tetragonal Tl₃Au₂Br₇ in No. 139 by r2SCAN+rVV10 → colour CIELAB (L*) 40, colour CIELAB (a*) 12, colour CIELAB (b*) -6, colour CIELAB (C*) 14
CaSnS2F in P4/nmm, holes by r2SCAN + spin-orbit coupling (remark: The undoped crystal's own electrons and holes change the coefficient by 10 μV/K or more up to 10²¹ per cm³ at 300 K, up to 10²¹ at 600 K and up to 10²¹ at 900 K, and the second set's often at heavier doping and lower temperature too. Those values, of which some even have their sign reversed, hang on the overlap, and on giving electrons and holes the same relaxation time. r2SCAN can close a real gap) → Seebeck coefficient at 900 K (doping 1e+18 per cm³) -8 μV/K, Seebeck coefficient at 900 K (doping 1e+19 per cm³) -8 μV/K, Seebeck coefficient at 900 K (doping 1e+20 per cm³) -9 μV/K, Seebeck coefficient at 900 K (doping 1e+21 per cm³) -12 μV/K
monoclinic Na₂Bi₂O₂SSe in No. 8 by r²SCAN → volume 19.5 Å³/atom
tetragonal FrCuCoS₂ in No. 119 by HSE06 → theoretical least direct gap 2.53 eV, theoretical band gap with spin-orbit coupling 2.15 eV
rhombohedral sodium zirconium phosphate in No. 167, conduction-band electrons by HSE06 + spin-orbit coupling (remark: The electrons are so heavy that they may hop rather than move in bands, which the calculation assumes) → Seebeck coefficient at 900 K (doping 1e+18 per cm³) -815 μV/K, Seebeck coefficient at 900 K (doping 1e+19 per cm³) -616 μV/K, Seebeck coefficient at 900 K (doping 1e+20 per cm³) -418 μV/K, Seebeck coefficient at 900 K (doping 1e+21 per cm³) -223 μV/K
SrSnCl4 in I-4m2 by r2SCAN+rVV10 → mean Bader charge (Sr) 1.63 e, mean Bader charge (Sn) 1.36 e, mean Bader charge (Cl) -0.75 e
tetragonal SrPdIn₃ in No. 107 by r²SCAN → permittivity at 633 nm (ε1) -13, permittivity at 633 nm (ε2) 11
tetragonal V₄Zn₅ in No. 139, (110) surface by r²SCAN → work function 4.23 eV
hexagonal Ti₃PdC₂ in No. 194 by r²SCAN → resistivity times mean free path along worst axis 13.4 ×10⁻¹⁶ Ω m²
tetragonal CuGa₂AsSe₂ in No. 119, absolute temperature 600 K by r²SCAN → frequency below which heat is carried (50%) 37 cm-1, frequency below which heat is carried (90%) 94 cm-1
LaIrSi in P213 by r²SCAN → colour CIELAB (L*) 76, colour CIELAB (a*) 0.00, colour CIELAB (b*) 3, colour CIELAB (C*) 3
monoclinic Ba₂CdBr₆ in No. 14, absolute temperature 300 K by r2SCAN+rVV10 → lattice thermal conductivity (a) 0.57 W/(m K), lattice thermal conductivity (b) 0.67 W/(m K), lattice thermal conductivity (c) 0.62 W/(m K)
LuN in Fm-3m by HSE06 → theoretical least direct gap 1.58 eV, theoretical band gap with spin-orbit coupling 0.81 eV; vs measured: smallest direct gap = 1.55 eV (optical absorption edge), band gap = 1.6 eV (rock-salt)
MoFe2P12 in Pbcn, S on P's site, site 8d at 0.2 0.03 0.5 by HSE06 (remark: further charges may be stable) → transition level above valence band (+1/0) 0.62 eV, transition level below conduction band (+1/0) 0.01 eV
rhombohedral Ba₂NBr in No. 166 by r2SCAN and r2SCAN+rVV10 → electronic permittivity 4.98, ionic permittivity 27.1, refractive index 2.23, birefringence 0.107, reflectance below the gap 0.145, electronic polarisability 15.7 Å³ per formula unit
TlBa2NbO6 in R-3, carriers: electrons by HSE06 → least vertical distance from the electrons' band to the next, near its edge, in HSE06, up to 5 eV 1.40 eV
SrRuGe in P4/nmm by r2SCAN+rVV10 → energy of formation -0.52 eV/atom
orthorhombic Ga₂AlAs₃ in No. 36 by PET-OMAD-S+D3(BJ) (machine-learned potential) → bulk modulus 68 GPa
trigonal magnesium tantalate in No. 150 by r²SCAN → density 8.09 g/cm³, energy above competing phases 20 meV/atom, cohesive energy 6.97 eV/atom
orthorhombic YGa in No. 63 by SCAN → volume 23.7 Å³/atom; vs measured: volume = 23.79 Å³/atom (diffraction)
tetragonal La₄SbTe₇ in No. 115, gap: HSE06, wavelength: 248, period: 100, width: 30, height: 150 by Meep, on PBEsol → wire-grid extinction ratio at 248 nm 32.1 dB, wire-grid transmittance at 248 nm 47 %
tetragonal ScPtAg₂ in No. 123 by r²SCAN → bulk modulus 124 GPa
monoclinic Ba₄AsH₅ in No. 12 by r2SCAN+rVV10 → electron mass (at 8° from the normal to the ab plane) 0.83 m_e, electron mass (along b) 0.90 m_e, electron mass (at 8° from a) 1.6 m_e
pyrochlore lanthanum stannate, 3d core orbital of tin, reference: white tin, in space group 141 by r²SCAN → binding energy from the valence band top 484.02 eV, binding energy shift -0.88 eV, initial state part of the shift -2.64 eV, screening part of the shift 1.76 eV
triclinic PtAuF₆ in No. 2 by r2SCAN and HSE06 → static permittivity 5.4
rhombohedral LaAu₂Al in No. 166 by HSE06 → lowest optical phonon at the zone centre (negative if imaginary) 80.32 cm⁻¹
tetragonal SrZn₂Bi₂ in No. 139 by r2SCAN+rVV10 → field gradient Vzz (Sr) -0.56 ×10²¹ V/m², field gradient's asymmetry (Sr) 0.00, quadrupole coupling size (Sr) 4.10 MHz, highest NQR line (Sr) 0.683 MHz, field gradient Vzz (Zn) -5.72 ×10²¹ V/m², field gradient's asymmetry (Zn) 0.00
rhombohedral Ba₆Re₂ON₆ in No. 148 by PBEsol+DMFT at 600 K, paramagnetic → mass enhancement by DMFT 1.04, electronic heat capacity coefficient γ by DMFT, per formula unit 25.4 mJ/(mol K²), instantaneous local moment by DMFT 1.636 μB, lasting local moment by DMFT 0.20 μB, paramagnet's gap by DMFT 0.0 eV
monoclinic magnesium thiogallate in No. 15 by HSE06+D3 → volume 20.1 Å³/atom; vs measured: volume = 20.81 Å³/atom (diffraction)
cubic TaMnFeGe in No. 216 by r2SCAN + spin-orbit coupling (remark: The undoped crystal's own electrons and holes change the coefficient by 10 μV/K or more up to 10¹⁸ per cm³ at 600 K and up to 10¹⁹ at 900 K, and the second set's often at heavier doping and lower temperature too. Those values hang on the gap, and on giving electrons and holes the same relaxation time. HSE06 gives these bands a gap of 1.21 eV) → undoped Seebeck coefficient (300 K) -95 μV/K, undoped Seebeck coefficient (600 K) 192 μV/K, undoped Seebeck coefficient (900 K) 198 μV/K
rhombohedral CdIn₄P₄Se in No. 160 by r2SCAN+rVV10 → hole mass (in the ab plane) 0.48 m_e, hole mass (along c) 6.4 m_e
orthorhombic Y₅CoTe₂ in No. 62 by r2SCAN+rVV10 → field gradient Vzz (Co) -2.61 ×10²¹ V/m², field gradient's asymmetry (Co) 0.71, quadrupole coupling size (Co) 26.5 MHz, highest NQR line (Co) 5.37 MHz, field gradient Vzz (Te) -4.87 ×10²¹ V/m², field gradient's asymmetry (Te) 0.47